DFT results

We ran a learned potential, on a structure that the potential relaxed and DFT didn't on Y3Mn2CoSi3 (P4/nmm) and found that its MLIP-relaxed volume (no DFT relaxation) is 17.98 Å³/atom, its E_f (MLIP energy and geometry, not DFT-relaxed) is -0.655 eV atom⁻¹ and its ΔE_MLIP vs. competing phases (MLIP-relaxed, not DFT-relaxed) is 0.0 meV/atom. We ran a learned potential, on a structure that the potential relaxed and DFT didn't on LiCu2Si2 (P4/mbm) and found that its MLIP-relaxed volume (no DFT relaxation) is 13.69 Å³/atom, its E_f (MLIP energy and geometry, not DFT-relaxed) is 0.061 eV atom⁻¹ and its ΔE_MLIP vs. competing phases (MLIP-relaxed, not DFT-relaxed) is 214 meV/atom. We ran a learned potential, on a structure that the potential relaxed and DFT didn't on Y2Hg (P63/mmc) and found that its MLIP-relaxed volume (no DFT relaxation) is 26.63 Å³/atom, its E_f (MLIP energy and geometry, not DFT-relaxed) is -0.445 eV atom⁻¹ and its ΔE_MLIP vs. competing phases (MLIP-relaxed, not DFT-relaxed) is 69 meV/atom. When BeNb2N4 (Fd-3m) is calculated with a learned potential, on a structure that the potential relaxed and DFT didn't, the MLIP-relaxed volume (no DFT relaxation) is 10.82 Å³/atom, the E_f (MLIP energy and geometry, not DFT-relaxed) is -0.745 eV atom⁻¹ and the ΔE_MLIP vs. competing phases (MLIP-relaxed, not DFT-relaxed) is 300 meV/atom. We ran a learned potential, on a structure that the potential relaxed and DFT didn't on PtZrS3 (P21/m) and found that its MLIP-relaxed volume (no DFT relaxation) is 20.21 Å³/atom, its E_f (MLIP energy and geometry, not DFT-relaxed) is -1.062 eV atom⁻¹ and its ΔE_MLIP vs. competing phases (MLIP-relaxed, not DFT-relaxed) is 154 meV/atom. As measured, Na3Cu4S4 (Pbam) has a volume of 17.96 Å³/atom (diffraction). When Na3Cu4S4 (P63/mmc) is calculated with a learned potential, on a structure that the potential relaxed and DFT didn't, the MLIP-relaxed volume (no DFT relaxation) is 18.89 Å³/atom, the E_f (MLIP energy and geometry, not DFT-relaxed) is -0.675 eV atom⁻¹ and the ΔE_MLIP vs. competing phases (MLIP-relaxed, not DFT-relaxed) is 63 meV/atom. We ran a learned potential, on a structure that the potential relaxed and DFT didn't on KBiO3 (Cmcm) and found that its MLIP-relaxed volume (no DFT relaxation) is 20.35 Å³/atom, its E_f (MLIP energy and geometry, not DFT-relaxed) is -0.687 eV atom⁻¹ and its ΔE_MLIP vs. competing phases (MLIP-relaxed, not DFT-relaxed) is 575 meV/atom. When MnAsF8 (C2/m) is calculated with a learned potential, on a structure that the potential relaxed and DFT didn't, the MLIP-relaxed volume (no DFT relaxation) is 12.24 Å³/atom, the E_f (MLIP energy and geometry, not DFT-relaxed) is -2.349 eV atom⁻¹ and the ΔE_MLIP vs. competing phases (MLIP-relaxed, not DFT-relaxed) is 57 meV/atom. We ran a learned potential, on a structure that the potential relaxed and DFT didn't on NaAlAs4 (F222) and found that its MLIP-relaxed volume (no DFT relaxation) is 25.00 Å³/atom, its E_f (MLIP energy and geometry, not DFT-relaxed) is -0.321 eV atom⁻¹ and its ΔE_MLIP vs. competing phases (MLIP-relaxed, not DFT-relaxed) is 60 meV/atom. When Li14Cu27Sb5 (P-3) is calculated with a learned potential, on a structure that the potential relaxed and DFT didn't, the MLIP-relaxed volume (no DFT relaxation) is 13.70 Å³/atom, the E_f (MLIP energy and geometry, not DFT-relaxed) is -0.252 eV atom⁻¹ and the ΔE_MLIP vs. competing phases (MLIP-relaxed, not DFT-relaxed) is 49 meV/atom. In experiments on NaScGe2O6 (C2/c), the volume is 12.38 Å³/atom (293 K, diffraction). When NaScGe2O6 (R3) is calculated with a learned potential, on a structure that the potential relaxed and DFT didn't, the MLIP-relaxed volume (no DFT relaxation) is 10.36 Å³/atom, the E_f (MLIP energy and geometry, not DFT-relaxed) is -2.486 eV atom⁻¹ and the ΔE_MLIP vs. competing phases (MLIP-relaxed, not DFT-relaxed) is 95 meV/atom. We ran a learned potential, on a structure that the potential relaxed and DFT didn't on LiMgGaH6 (P42nm) and found that its MLIP-relaxed volume (no DFT relaxation) is 8.84 Å³/atom, its E_f (MLIP energy and geometry, not DFT-relaxed) is -0.075 eV atom⁻¹ and its ΔE_MLIP vs. competing phases (MLIP-relaxed, not DFT-relaxed) is 123 meV/atom. Measurements on Be3N2 (Ia-3) find a volume of 6.75 Å³/atom (diffraction). Measurements on Be3N2 (α, Ia-3) find a formation enthalpy of -588.3 kJ/mol (single crystal, 298.15 K, reaction calorimetry). When Be3N2 (Pnma) is calculated with a learned potential, on a structure that the potential relaxed and DFT didn't, the MLIP-relaxed volume (no DFT relaxation) is 6.87 Å³/atom, the E_f (MLIP energy and geometry, not DFT-relaxed) is -1.162 eV atom⁻¹ and the ΔE_MLIP vs. competing phases (MLIP-relaxed, not DFT-relaxed) is 65 meV/atom. When K4CdSbCl3 (P63/mmc) is calculated with a learned potential, on a structure that the potential relaxed and DFT didn't, the MLIP-relaxed volume (no DFT relaxation) is 31.79 Å³/atom, the E_f (MLIP energy and geometry, not DFT-relaxed) is -1.636 eV atom⁻¹ and the ΔE_MLIP vs. competing phases (MLIP-relaxed, not DFT-relaxed) is 29 meV/atom. When K7Mo3S9 (P-6) is calculated with a learned potential, on a structure that the potential relaxed and DFT didn't, the MLIP-relaxed volume (no DFT relaxation) is 25.42 Å³/atom, the E_f (MLIP energy and geometry, not DFT-relaxed) is -1.042 eV atom⁻¹ and the ΔE_MLIP vs. competing phases (MLIP-relaxed, not DFT-relaxed) is 76 meV/atom. When BiC6F3 (P-1) is calculated with a learned potential, on a structure that the potential relaxed and DFT didn't, the MLIP-relaxed volume (no DFT relaxation) is 11.32 Å³/atom, the E_f (MLIP energy and geometry, not DFT-relaxed) is -0.924 eV atom⁻¹ and the ΔE_MLIP vs. competing phases (MLIP-relaxed, not DFT-relaxed) is 26 meV/atom.